Computed values

Compound, Space group, System, Method, Theoretical band gap [eV], expt.
ordered InP0.75As0.25, I-42m, keeping the In4P3Sb lattice, revTPSS, 0.3, -
Rb2KInF6, I4/m, -, HSE06, 7.6, -
Be2AcSeBr5, P-421m, -, r²SCAN+rVV10, 3.2, -
M'-yttrium tantalate, P2/c, -, GW (G0W0 from r²SCAN), 6.3, "optical gap 5.1 eV (at an unstated temperature, from absorption and luminescence, on a powder)"
LiAlTe2, P-4m2, -, HSEsol, 2.4, -
vysotskite (PdS), P42/m, -, HSE06, 0.8, band gap 1.6 eV
magnesium copper phosphide (MgCu4P2), R-3m, -, r2SCAN, 0.0, -
rhenium aluminum germanide (ReAlGe), P4/nmm, -, r2SCAN, 0.4, -
sodium lithium magnesium fluoride (NaLiMg2F6), R3, -, HSE06, 9.6, -
ordered Sc0.5Al0.5N, R-3m, -, LAK, 1.4, -
InBAlN3, P21, -3.6% uniaxial strain parallel to [010], HSE06@PBE, 3.4, -
lithium silver bromide (Li3AgBr4), Pm-3m, -, HSE06@PBE, 2.5, -